Simulation summary

| Formula | Symmetry | Case | expt. | Method | Remark | Result |
|---|---|---|---|---|---|---|
| Pd5Ni | P-62m, No. 189 | - | - | EAM (force field) | - | G_H 49.99 GPa; aggregate Young's modulus Y (VRH) 137.7 GPa; elastic modulus C11 272.3 GPa; elastic modulus C12 168.6 GPa; elastic modulus C13 129.9 GPa; elastic modulus C33 284.0 GPa |
| non-crystalline gallium-oxygen (40 at.% Ga and 60 at.% O) | - | K at an interstitial site, average over sites, Fermi level at the valence band maximum, chemical potential of K set to bcc metal | - | r2SCAN | the same calculation in HSE06 failed its lab check; a learned potential made the glass | formation energy of the +1 charge state -2.78 eV |
| SrIn2As2 | P63/mmc, No. 194 | - | - | revTPSS | - | compression modulus 46 GPa |
| monoclinic MoTe2 | - | - | bulk modulus 24 GPa (1T' monoclinic, high-pressure XRD equation of state) | r2SCAN+rVV10 | - | compression modulus 40 GPa |
| C4H12CaO10 | P-1, No. 2 | - | - | r2SCAN+rVV10 | - | E_f -1.2 eV atom⁻¹ |
| CuAu(101) on HfSiO4(101) (zircon structure) | - | - | - | r2SCAN+rVV10 | this method failed a lab check: a work of adhesion's change between two substrates | work of separation W_sep 0.99 J/m^2; W_ad (capped at 2γ_metal) 0.99 J/m^2; wetting angle θ 107 degrees |
| V4W5Mo2 | C2/m, No. 12 | - | - | r2SCAN | - | elastic constant C11 390 GPa; elastic constant C12 189 GPa; elastic constant C13 221 GPa; elastic constant C22 393 GPa; elastic constant C23 213 GPa; elastic constant C33 375 GPa |
| Rb10MnGa3Al6O20(OH)4 | P1 | - | - | r2SCAN+rVV10 | - | volume per atom 15 Å³ per atom |
| Ca2NiCoN2 | P42/mnm | double counting: fixed, bands: pbesol, kelvin: 600 | - | PBEsol+DMFT at 600 K with a fixed double counting | - | share of the density of states projected onto magnetic ions at the poorer gap edge in dynamical mean-field theory (0 if there is no gap or a wide band sets it) 0.00 % |
| PrSbO4 | P21/c, No. 14 | at 300 kelvin | - | r2SCAN | - | κ_ph 3.8 W m-1 K-1; lattice contribution to thermal conductivity in the isotopically pure limit 3.8 W m-1 K-1; phonon thermal conductivity for a grain size of 100 nm 2.7 W m-1 K-1; thermal diffusivity α (lattice only) 1.6 mm²/s; C_V 2.35 MJ/(m³ K); heat-capacity-weighted anharmonic phonon linewidth as a percentage of frequency 2.3 |
| RbTl2InCl6 | R-3 | - | - | HSE06 | - | computed VBM–CBM gap 4.8 eV |
| Cu3InO6 | R-3m, No. 166 | - | - | r2SCAN+rVV10 | - | density ρ 4.57 g/cm³; energy above the lowest-energy combination of other phases 264 meV atom⁻¹; atomization energy per atom 3.93 eV atom⁻¹ |
| GeAs4Te7 | P-3m1 | - | - | r2SCAN+rVV10 | - | distance to the convex hull 21 meV atom⁻¹; atomization energy per atom 2.82 eV atom⁻¹; density ρ 6.30 g/cm³; ΔH_f (incl. SOC) 0.007 eV atom⁻¹ |
| Sc6NpO12 | R-3 | - | - | r2SCAN shifted to the HSE06 gap | - | refractive index extrapolated to infinite wavelength 2.06; high-frequency dielectric constant ε_∞ 4.26; real refractive index (589 nm) 2.11; static electronic birefringence 0.055; Δn(589 nm) 0.060; Abbe number V_d 34 |
| alpha-quartz SiO2 | P3221 | N on O's site next to S on O's site | - | PBE0 | the host may rearrange around N_O–S_O(+2) | complex binding energy (N(O)^+ + S(O)^+ -> (N(O)-S(O))^2+, isolated defects minus complex) 1.64 eV |
| CdZnO2 | Pna21, No. 33 | - | - | HSE06 with spin–orbit coupling | - | a-axis Seebeck coefficient α_a (undoped, T = 900 K) -685 μV K⁻¹; undoped thermopower at 900 K with ∇T along b -695 μV K⁻¹; undoped c-axis Seebeck coefficient at 900 K -732 μV K⁻¹ |